We ran r2SCAN on SnTaCs3As4 [C2/m] and found that its net magnetic moment is 0.00 μB per atom.

When Ba5Nb2O11 [C2] is calculated with r2SCAN, the density is 6.15 g/cm³ and the cohesive energy is 5.97 eV/atom.

We ran r2SCAN on Mn2CuPbAgTe4 [Cmc21] and found that its largest altermagnetic splitting is 0.35 eV, its mean altermagnetic splitting is 0.035 eV and its lead of the best altermagnetic order over the best other is 0.3 meV per magnetic atom.

We ran mBJ on ordered SnHf0.5Ti0.5O3 [I4mm] and found that its hole mass (harmonic mean over directions) is 0.571 m_e.

When SrAcCuH6 [P3m1] is calculated with r2SCANh, the formation energy is -0.46 eV per atom.

We ran r2SCAN on Zr3N3SBr [Cmcm] and found that its density is 5.04 g/cm³, its energy above competing phases is 117 meV/atom and its cohesive energy is 6.30 eV/atom.

When Pb3Y [Pm-3m] is calculated with PET-OMAD-S (machine-learned potential), the bulk modulus is 53 GPa.

We ran PET-OMAD-S (machine-learned potential) on w-AlN and found that its elastic constant C44 is 104.1 GPa, its highest zone-centre vibration of the computed cell is 713.8 cm⁻¹, its Poisson's ratio (Hill average) is 0.248, its longitudinal speed of sound in a polycrystal is 10.36 km/s, its transverse speed of sound in a polycrystal is 6.000 km/s and its elastic Debye temperature is 906.5 K. Measurements on AlN (P63mc) find a C44 of 118 GPa (hexagonal, single crystal, 298 K), a Poisson's ratio of 0.239 (wurtzite), a longitudinal speed of sound of 10127 m/s (wurtzite), a transverse speed of sound of 6360 m/s and a Debye temperature of 1150 K (298 K).

We ran PBE on Rh2P [Fm-3m] and found that its formation energy is -0.77 eV per atom.

When Ga2MgBr8 [C2/m] is calculated with r2SCAN+rVV10, from the elastic constants, the longitudinal sound speed of a polycrystal is 2.17 km/s, the shear sound speed of a polycrystal is 1.20 km/s and the Debye temperature from the elastic constants is 120 K.

We ran optB86b-vdW on InErNa2Te4 [R-3m] and found that its density is 5.72 g/cm³.

We ran r2SCAN+rVV10 on TaCuCs2Se4 [C2] and found that its density is 5.22 g/cm³, its energy above competing phases is -12 meV/atom and its cohesive energy is 4.26 eV/atom.

We ran PBEsol with the coupling to phonons on BiIn [P4/nmm] and found that its Sommerfeld coefficient γ is 1.62 mJ/(mol K²).

We ran r2SCAN on Mn6ZrGe6 [Immm] and found that its volume is 14.2 Å³ per atom. Experimentally, Mn6ZrGe6 (P6/mmm) has a volume of 14.27 Å³/atom (diffraction).

We ran r2SCAN on Mg2P [P-3m1] and found that its net magnetic moment is 0.00 μB per atom.

When antifluorite IrK2Cl6 is calculated with r2SCAN+rVV10, the density is 3.62 g/cm³, the energy above competing phases is -66 meV/atom, the cohesive energy is 3.41 eV/atom and the states at Fermi level is 0.56 per eV per atom.

When LiAlC2N4 [Pnnm] is calculated with r2SCAN, the volume is 9.8 Å³ per atom.

When HgLaNaI6 [P3] is calculated with r2SCAN with spin-orbit coupling, the valley splitting of the valence edge in r2SCAN is 0.000 meV.

When epsilon-MoO3 is calculated with the Bethe-Salpeter equation (on r2SCAN's bands), the binding energy of the lowest singlet exciton by the Bethe-Salpeter equation is 0.947 eV, the height of the first bright exciton above the lowest singlet is 0.000 meV, the total oscillator strength of the first bright exciton is 0.14 per nm³, the best-polarised oscillator strength of the first bright exciton is 0.4 per nm³ and the height of the lowest singlet exciton above the lowest triplet is 235.7 meV.

We ran r2SCAN on ordered In0.5Al0.5N [R3m] (+1.6% biaxial strain in the (0001) plane, other dimensions held) and found that its hole mass (harmonic mean over directions) is 0.396 m_e, its energy relative to the unstrained cell is 7.627 meV/atom and its mean in-plane stress, positive in tension is 5.939 GPa.

We ran HSE06@PBE on zinc-blende CdSe [F-43m] (+0.8% biaxial strain in the (001) plane) and found that its computed smallest direct gap is 1.322 eV. As measured, unstrained CdSe (zincblende, F-43m) has a band gap of 1.7 eV (300 K).

When TiNb2Ni4Pt3 [Cm] is calculated with r2SCAN, the volume is 13.9 Å³ per atom.

When Al4Lu3Eu [I4/mmm] is calculated with r2SCAN, the volume is 22.4 Å³ per atom.

We ran r2SCAN on AlMgNaF6 [R3] (remark: without LO-TO splitting) and found that its highest zone-center phonon frequency is 624 cm⁻¹.

When VWC [I-4m2] is calculated with PBEsol, the density of states within about 0.2 eV of the Fermi level is 0.657 states/eV per atom, the shear modulus (Hill average) is 140.5 GPa, the Young's modulus (Hill average) is 354.8 GPa, the elastic constant C11 is 615.3 GPa, the elastic constant C12 is 130.4 GPa and the elastic constant C13 is 150.6 GPa.

When RuNiLiGe [P4/nmm] is calculated with r2SCAN, the formation energy is -0.25 eV per atom.

When CuAgI2 [P-4m2] is calculated with GFN1-xTB (tight binding) (remark: doubtful: the cell and its end members may not have kept one structure), the energy of mixing from CuI and AgI in the F-43m structure is -8.269 meV/atom.

When InCdAcO4 [P21/c] is calculated with r2SCAN, the formation energy is -2.26 eV per atom.

When Pt2Ca3 [R-3] is calculated with r2SCAN, the density is 6.78 g/cm³, the energy above competing phases is -24 meV/atom, the cohesive energy is 4.43 eV/atom and the states at Fermi level is 0.38 per eV per atom.

When chalcopyrite MgSiN2(1 1 0) surface (9.8 Å film) is calculated with PBEsol, the surface electron affinity is 2.73 eV.

We ran PBEsol on ordered Sc0.5Al0.5N [P3m1] and found that its volume is 12.3 Å³ per atom.

When AlHg2AgS4 [I-42m] is calculated with r2SCAN+rVV10, the density is 5.95 g/cm³, the energy above competing phases is 27 meV/atom and the cohesive energy is 3.13 eV/atom.